Calculated properties

According to DFT-r2SCAN, cubic LaScIr4 (F-43m) has a La 5d electron count per atom (filled states) of 2.5, a normalized first moment of the occupied La 5d projected density of states about EF of -3.11 eV, a La 4f electron count per atom (filled states) of 0.3, a normalized first moment of the occupied La 4f projected density of states about EF of -2.12 eV, a Sc 3d electron count per atom (filled states) of 1.7 and a normalized first moment of the occupied Sc 3d projected density of states about EF of -2.52 eV. At the r2SCAN+rVV10 level, rhombohedral Mg3Al2Se6 (R3) shows an electron DOS effective mass of 0.26 m_0, an effective density of states in the conduction band at 300 K of 3.2e+18 cm^-3, an E_CB2 − E_CB1 of 1.01 eV, a mh* of 1.6 m_0, an effective hole mass for density of states calculations of 4.9 m_0 and an effective density of states at the valence band edge at 300 K of 2.7e+20 cm^-3. At the r2SCAN with HSE06 band edges level, a vacant O site (VO) in monoclinic Ag2TeO3 (P2_1/c) (at (0.14, 0.61, 0.63) on a 4e lattice site) (remark: further charges may be stable; From another starting structure this defect rearranged the whole cell, so a lower form exists, its energies are upper limits, and its levels may be wrong) shows a transition level ε(2+/+) measured from the VBM of 0.79 eV, a transition level ε(2+/+) measured down from the CBM of 2.33 eV, a transition level ε(+/0) measured from the VBM of 1.11 eV and a transition level ε(+/0) measured down from the CBM of 2.00 eV. At the r2SCAN+U level, triclinic Ca3Mg2Fe(CO3)6 (P-1) (600 K) shows a frequency below which phonons contribute 50% of κL in 100 nm grains of 81 1/cm and a frequency below which phonons contribute 90% of κL in 100 nm grains of 211 1/cm. At the DFT-HSE06 level, MgVSiO4 (Imma) shows a calculated lowest direct bandgap of 4.10 eV. At the PET-OMat-S (machine-learned potential) level, trigonal Rb2PuCl6 (P-3m1) shows an elastic modulus C11 of 20.46 GPa, an elastic modulus C12 of 6.76 GPa, an elastic modulus C13 of 3.57 GPa, an elastic modulus C33 of 14.68 GPa and an elastic modulus C44 of 0.00 GPa. According to DFT-r2SCAN, tetragonal Ni2CuZn (P4/mmm) has a C11 of 237 GPa, a C12 of 139 GPa, a C13 of 170 GPa, a C33 of 207 GPa, a C44 of 117 GPa and a C66 of 98.6 GPa. According to DFT-r2SCAN, orthorhombic Sb5O6(PO4) (P2_12_12_1) has an electron DOS effective mass of 5.9 m_0, an effective density of states in the conduction band at 300 K of 3.6e+20 cm^-3, an E_CB2 − E_CB1 of 0.00 eV, a mh* of 12 m_0, an effective hole mass for density of states calculations of 14 m_0 and an effective density of states at the valence band edge at 300 K of 1.3e+21 cm^-3. At the r2SCAN with HSE06 band edges level, a Mg-for-Ga substitution (MgGa) in rhombohedral Sc3GaO6 (R-3) (Wyckoff position 3b at (0, 0, 0.5)) (remark: further charges may be stable) shows a ZPL energy for electron capture by the 0 charge state of 5.43 eV, a lattice relaxation energy for electron capture by the 0 charge state of 1.06 eV, an average phonon energy ⟨ħω⟩ for electron trapping at a defect of charge 0 of 57 meV, a Huang–Rhys factor S (lower bound, electron capture, q = 0) of 18.5, a classical NMP barrier (e⁻ capture, initial charge state 0) of 4.47 eV and a luminescence band maximum for radiative capture of an electron by the defect with charge 0 of 4.36 eV. According to r2SCAN+rVV10, GaS(0001) [P6_3/mmc]/KYS2(0001) [R-3m] has a work per unit area to separate the interface into two free surfaces of 0.194 J/m², a shortest film–substrate distance of 3.14 Å and a dipole potential step across the interface of 1.79 eV. According to DFT-HSE06, half-Heusler LiCaP (F-43m) has a calculated Eg of 2.58 eV. At the G0W0@r2SCAN level, C40 TaSi2 shows a τe at 2 eV (G₀W₀) of 16.4 fs, a hot-electron inelastic mean free path at 2 eV calculated with G0W0 of 5.4 nm, a hot-electron inelastic mean free path at 5 eV calculated with G0W0 of 1.3 nm, a τh at 2 eV (G₀W₀) of 14.2 fs and a G0W0 hole inelastic mean free path at 2 eV of 4.5 nm. According to DFT-PBEsol, rhombohedral MnZnCr3AlSe8 (R3m) has a calculated Eg of 0.17 eV. At the DFT (LDA) level, triclinic C34H42N6NiS4 (P-1) (remark: doubtful: the cell isn't fully relaxed) shows a V/N of 9.2 Å³ per atom. Experiment gives it a volume of 10.96 Å³/atom (296 K, diffraction). According to MACE-MPA-0 (machine-learned potential), orthorhombic SrSc2O4 (Ama2) (biaxial ε∥ = +1%, (010) plane) has a V/N of 17.9 Å³ per atom. According to DFT-r2SCAN, triclinic BiHf15O32 (P1) has a total magnetic moment per atom of 0.00 μ_B/atom. According to HSEsol, SnGeS3 (P21/c) has a formation energy per atom of -0.43 eV per atom. According to DFT-r2SCAN, SrZnGa (Imm2) has a color coordinate L* of 82, a CIELAB a* of -2, a CIE b* of 6 and a CIE 1976 a,b chroma of 6. According to DFT-r2SCAN, orthorhombic Ba6MgAg5 (Cmmm) has a Ba 5p electron count per atom (filled states) of 6.0, a normalized first moment of the occupied Ba 5p projected density of states about EF of -14.35 eV, an Ag 4d electron count per atom (filled states) of 9.9 and a normalized first moment of the occupied Ag 4d projected density of states about EF of -4.78 eV. According to r2SCAN+rVV10, Na2Ag2TiS4 (I-42m) has an average atomic basin volume of sodium from Bader analysis of 10.4 Å^3, an average atomic basin volume of silver from Bader analysis of 24.2 Å^3, an average atomic basin volume of titanium from Bader analysis of 9.8 Å^3 and an average atomic basin volume of sulfur from Bader analysis of 34.7 Å^3. At the DFT-r2SCAN level, hexagonal Au5Zn3In (P6_3/mcm) shows an absorption cross section per particle volume (C_abs/V) for a small sphere immersed in water, 400 to 700 nm of 15 μm²/μm³ and an absorption cross section per particle volume (C_abs/V) for a small sphere immersed in water, 700 to 1350 nm of 1.8 μm²/μm³. At the DFT-r2SCAN level, the 193Ir Mössbauer resonance in cubic RhIrCuSi (F-43m) shows an Ir Mössbauer shift δ (w.r.t. Ir metal) of -0.80 mm/s and an Ir quadrupole splitting of 0.00 mm/s. According to DFT-r2SCAN, orthorhombic BaHfF6 (Cmme) has an energy above the convex hull of 9 meV atom⁻¹, a cohesive energy per atom of 5.89 eV per atom, a ρ of 6.01 g/cm3 and an E_form (SOC) of -4.180 eV per atom. According to r2SCAN+rVV10, Pa-3 PdAs2(100) on Fm-3m TiN(100) has a work per unit area to separate the interface into two free surfaces of 1.49 J/m², a shortest film–substrate distance of 2.64 Å and a contact potential Vc of 2.38 eV.